Simulation summary

We ran r2SCAN on Cs3O(NO2) in I4cm and found that its Eg (r2SCAN, no SOC) is 0.12 eV. When C4H10N3O5P in P-1 is calculated with r2SCAN, the Eg (r2SCAN, no SOC) is 3.34 eV. We ran r2SCAN on CuIP4S3 in No. 64 and found that its Eg (r2SCAN, no SOC) is 1.72 eV. We ran r2SCAN on calcium ytterbium iodide (CaYbI4) in No. 10 and found that its Eg (r2SCAN, no SOC) is 0.84 eV. We ran r2SCAN on F3K3O3Te in No. 146 and found that its Eg (r2SCAN, no SOC) is 3.55 eV. We ran r2SCAN on sodium thallium selenide (NaTlSe) in No. 62 and found that its Eg (r2SCAN, no SOC) is 1.48 eV. When potassium platinum chloride (K2PtCl4) in No. 123 is calculated with r2SCAN, the Eg (r2SCAN, no SOC) is 2.09 eV. When O7RaSi2Zn2 in No. 63 is calculated with r2SCAN, the Eg (r2SCAN, no SOC) is 3.78 eV. We ran r2SCAN on calcium yttrium oxide (CaY2O4) in No. 227 and found that its Eg (r2SCAN, no SOC) is 4.80 eV. We ran r2SCAN on rock-salt CaS and found that its Eg (r2SCAN, no SOC) is 2.80 eV. Experimentally, it has a band gap of 4.43 eV (NaCl type, single crystal, 2 K, indirect, X conduction band to Gamma valence band). When yttrium silver tin telluride (YAgSnTe3) in No. 63 is calculated with r2SCAN, the Eg (r2SCAN, no SOC) is 0.43 eV. We ran r2SCAN on potassium thorium rhenium nitride (K2ThRe2N6) in No. 12 and found that its Eg (r2SCAN, no SOC) is 1.53 eV. We ran r2SCAN on sodium lithium zirconium selenide (NaLiZrSe3) in No. 11 and found that its Eg (r2SCAN, no SOC) is 1.45 eV. When ordered SrTe0.8Se0.2 in No. 139 is calculated with r2SCAN, the Eg (r2SCAN, no SOC) is 2.14 eV. We ran r2SCAN on francium lithium arsenide (Fr2LiAs) in No. 63 and found that its Eg (r2SCAN, no SOC) is 0.82 eV. We ran r2SCAN on C10H16ClNO4 in P21/m and found that its Eg (r2SCAN, no SOC) is 4.41 eV. When LiZr2(PO4)3 in R-3c is calculated with r2SCAN, the Eg (r2SCAN, no SOC) is 4.92 eV. We ran r2SCAN on ordered Cs2Se0.5S0.5 in No. 123 and found that its Eg (r2SCAN, no SOC) is 2.27 eV. When vanadium oxide (V2O5) in No. 62 is calculated with r2SCAN, the Eg (r2SCAN, no SOC) is 2.33 eV. Measurements on V2O5 (Pmmn) find a band gap of 2.23 eV. When cadmium tin chloride (CdSnCl4) in No. 10 is calculated with r2SCAN, the Eg (r2SCAN, no SOC) is 3.16 eV. We ran r2SCAN on SrPb(CN2)Cl2 in Cm and found that its Eg (r2SCAN, no SOC) is 3.47 eV. When CdC2O2N2H6I2 in No. 2 is calculated with r2SCAN, the Eg (r2SCAN, no SOC) is 3.44 eV. We ran r2SCAN on Li2TlCuCl4 in Cmcm and found that its Eg (r2SCAN, no SOC) is 2.08 eV. We ran r2SCAN on rubidium potassium gold oxide (Rb2KAuO2) in No. 58 and found that its Eg (r2SCAN, no SOC) is 2.26 eV. When NaBaPO4 in P3m1 is calculated with r2SCAN, the Eg (r2SCAN, no SOC) is 5.50 eV. We ran r2SCAN on C17H11Br2NO2 in P-1 and found that its Eg (r2SCAN, no SOC) is 1.25 eV. We ran r2SCAN on CaCuS2SeY in No. 63 and found that its Eg (r2SCAN, no SOC) is 1.46 eV. We ran r2SCAN on PtH14C10O4 in P-1 and found that its Eg (r2SCAN, no SOC) is 2.57 eV. When CuInO3SSr2 in No. 129 is calculated with r2SCAN, the Eg (r2SCAN, no SOC) is 1.20 eV. Measurements on it find a band gap of 2.29 eV (powder, diffuse reflectance). We ran r2SCAN on Cs2PSbSr2 in No. 99 and found that its Eg (r2SCAN, no SOC) is 1.77 eV. When bismuth tin selenide (Bi2Sn6Se9) in No. 63 is calculated with r2SCAN, the Eg (r2SCAN, no SOC) is 0.23 eV. We ran r2SCAN on Cl2FKSn in No. 11 and found that its Eg (r2SCAN, no SOC) is 3.47 eV.